First-principles data

When K1 Pt1 Sn1 Y1 (F-43m) is calculated with hybrid DFT (HSE06), the calculated energy gap is 0.5 eV. When Au1 Hf1 Pd2 (Pmmn) is calculated with DFT (r2SCAN), the calculated energy gap is 0.0 eV. We ran hybrid DFT (HSE06) on C1 F1 La1 N2 (P63/mmc) and found that its calculated energy gap is 3.9 eV. We ran GW (G0W0@PBE) on Ba2 H3 N1 O6 (P-62m) (uniaxial strain ε = +2% along [0001]) and found that its calculated energy gap is 5.8 eV. When TiHfCAs (P3m1) is calculated with revTPSS, the calculated energy gap is 0.0 eV. When Be1 O3 Ti1 (R3c) is calculated with DD-r2SCANH, the calculated energy gap is 4.6 eV. We ran DD-r2SCANH with spin-orbit coupling on Li1 Lu1 O8 W2 (P2/c) and found that its calculated energy gap is 6.0 eV. When Al5 Ru1 Ta2 (P4/mmm) is calculated with DFT-PBE, the calculated energy gap is 0.0 eV. When Li4SrBi2 (P63/mmc) is calculated with r2SCANh, the calculated energy gap is 1.2 eV. When Na1 O8 Tl3 W2 (P-3m1) is calculated with hybrid DFT (HSE06), the calculated energy gap is 4.5 eV. Experiment gives unstrained Ni3 S2 Sn2 (R-3m) a band gap of 0 eV (metallic, no gap). We ran DFT (r2SCAN) on Ni3 S2 Sn2 (R-3m) (in the Rh3Sn2S2 lattice) and found that its calculated energy gap is 0.0 eV. When Fe6 Mn1 Pt1 (Cmmm) (pressurized to 3 GPa) is calculated with DFT-PBE, the calculated energy gap is 0.0 eV. When SrZrN2 (P63mc) (no spin) is calculated with r2SCAN+rVV10, the calculated energy gap is 1.1 eV. When As1 In1 N1 V1 (R3m) is calculated with DFT-PBEsol (remark: doubtful), the calculated energy gap is 0.0 eV. When B1 Ga1 P2 (P-4m2) (pressurized to 1.5 GPa) is calculated with PBEsol0, the calculated energy gap is 1.6 eV. We ran DFT (r2SCAN) on HfTiCN (P3m1) and found that its calculated energy gap is 0.0 eV. When F6 Li1 Mn2 (Pc) is calculated with r2SCAN+U, the calculated energy gap is 0.3 eV. When H1 Mg1 Sb1 Sr1 (P3m1) is calculated with DD-r2SCANH with spin-orbit coupling, the calculated energy gap is 2.4 eV. When Cd1 Mg1 Se2 (P3m1) is calculated with mBJ, the calculated energy gap is 2.7 eV. When Ir1 P1 Ti1 (P-62m) is calculated with hybrid DFT (HSE06), the calculated energy gap is 0.0 eV. We ran hybrid DFT (HSE06) on Ca2 Pb1 S3 (P-3m1) and found that its calculated energy gap is 2.8 eV. When K1 Na1 Se3 (Cmc21) is calculated with hybrid DFT (HSE06), the calculated energy gap is 1.6 eV. When a (1 0 0)-oriented surface of Br1 Cs3 I2 (Cmmm) (6.3 Å thick) is calculated with PBE0@PBE, the calculated energy gap is 5.0 eV. In the lab, LiZnP (F-43m) at ambient pressure shows a band gap of 2.04 eV (optical measurement at room temperature). We ran GW (G0W0@PBE) on Nowotny–Juza LiZnP (pressurized to 8 GPa) and found that its calculated energy gap is 1.7 eV.